Calculated properties

crystal	space group	system	functional	result	experimental value
monoclinic TiCl₃	C2/m	-	r²SCAN+rVV10	calculated band gap 0.67 eV	-
orthorhombic CrAsTe	Pca2₁	-	GGA-PBE	largest atomic moment 2.82 μB; magnetisation 0.54 T; lead of parallel spins over the best other order 34 meV per magnetic atom	-
tetragonal CsLi₂BAs₂	I4/mmm	-	r²SCAN+rVV10	net magnetic moment 0.00 μB/atom	-
NiAs-type TiTe	-	double counting: fixed, kelvin: 600	PBEsol+DMFT at 600 K with a fixed double counting, paramagnetic	paramagnet's gap by DMFT 0.0 eV; mass enhancement by DMFT 1.5; electronic heat capacity coefficient γ by DMFT, per formula unit 6.5 mJ/(mol K²); paramagnet's largest lasting local moment along one axis by DMFT 0.4 μB; largest instantaneous local moment along one axis by DMFT 1.77 μB	-
rhombohedral B₂TeO₆	R3̄	-	r²SCAN+rVV10	density 4.11 g/cm³; energy above competing phases 49 meV/atom; cohesive energy 5.41 eV/atom	-
Cs2Ag2F13	P-1	-	r²SCAN	volume 17.4 Å³/atom	-
LaBeSi	P-6m2	-	r²SCAN	density 4.77 g/cm³; energy above competing phases -20 meV/atom; cohesive energy 4.75 eV/atom; states at Fermi level 0.34 per eV per atom	-
hexagonal RbAs₄O₆I	P6/mmm	-	r²SCAN+rVV10	net magnetic moment 0.00 μB/atom	-
hexagonal ZrMnAs	P6̄2m	-	r²SCAN	formation energy -0.86 eV/atom	-
trigonal CsRh(SeO₄)₂	P3̄	-	r²SCAN+rVV10	volume 15.7 Å³/atom	-
Lu3AuC	Pm-3m	-	r²SCAN	density 11.82 g/cm³; cohesive energy 5.39 eV/atom; states at Fermi level 0.71 per eV per atom	-
tetragonal LiMgCuSi₂	I4̄m2	-	r²SCAN	highest vibration at Γ, without the longitudinal shift 474 cm⁻¹; lowest optical vibration 125 cm⁻¹; root-mean-square frequency of the vibrations 278 cm⁻¹	-
monoclinic ThZrBr₈	C2	-	an independent-particle absorption spectrum (r²SCAN+rVV10, shifted to HSE06's gap)	birefringence at 589 nm 0.107; refractive index at 589 nm 2.06; calculated height of the onset of absorption above the band gap 0.22 eV	-
monoclinic MnFeO₃(OH)	Pm	-	r²SCAN+rVV10	formation energy -1.70 eV/atom	-
beta-cristobalite SiO₂	I4̄2d	-2% uniaxial strain parallel to [001]	GGA-PBEsol	lowest optical phonon at the zone centre (negative if imaginary) 127.4 cm⁻¹	-
anatase-type ZrO₂	-	-1.5% uniaxial strain parallel to [001]	GW (G₀W₀@PBEsol)	calculated smallest direct gap 5.921 eV	unstrained ZrO2 (monoclinic, P21/c): smallest direct gap = 5.3 eV (electron energy loss spectroscopy)
rhombohedral AlBN₂	R3m	under biaxial strain of +1.5% in the (0001) plane	MS2	hole mass (harmonic mean over directions) 0.759 m_e; energy relative to the unstrained cell 6.631 meV/atom; mean in-plane stress, positive in tension 8.785 GPa	-
hexagonal MoMnGaC	P6₃mc	-	r²SCAN	density 7.86 g/cm³; energy above competing phases 54 meV/atom; cohesive energy 4.97 eV/atom; states at Fermi level 0.44 per eV per atom	-
CsCaTaO4	R-3	gap: HSE06, wavelength: 589, thickness: 500	r²SCAN with independent particles and HSE06's gap, at 589 nm	refractive index at 589 nm, if that lies below the direct gap 1.72; birefringence at 589 nm, if that lies below the direct gap 0.030	-
tetragonal Ac₃Th	P4/mmm	-	isotropic Eliashberg theory in PBEsol	superconducting temperature by isotropic Eliashberg theory 6.8 K	-
chalcopyrite CuGaSe₂	-	(110) surface, d_slab = 7.9 Å	GGA-PBEsol	surface electron affinity 4.07 eV	CuGaSe2 (I-42d): surface electron affinity = 4 eV
AlB2-type HfB2	P6/mmm	-	GGA-PBEsol	volume 9.7 Å³/atom	volume = 9.90 Å³/atom (diffraction)
K2NiF4-type Sr₂SnO₄	I4/mmm	-	r²SCAN	hole mass in the heaviest direction 2.51 mₑ; holes' distance to the next band at their edge 0.42 eV; electrons' least distance to the next band, among the states near their edge 1.75 eV; holes' least distance to the next band, among the states near their edge 0.26 eV; distance from the electrons' edge to the other spin's 0.00 eV; distance from the holes' edge to the other spin's 0.00 eV	-
B2 NiZn	-	at the lattice parameters of NiAl	DFT-LDA	density of states within about 0.2 eV of the Fermi level 0.582 states/eV per atom; mean Fermi velocity 4.560 10⁵ m/s; largest spin moment on one atom 0.000 μB	-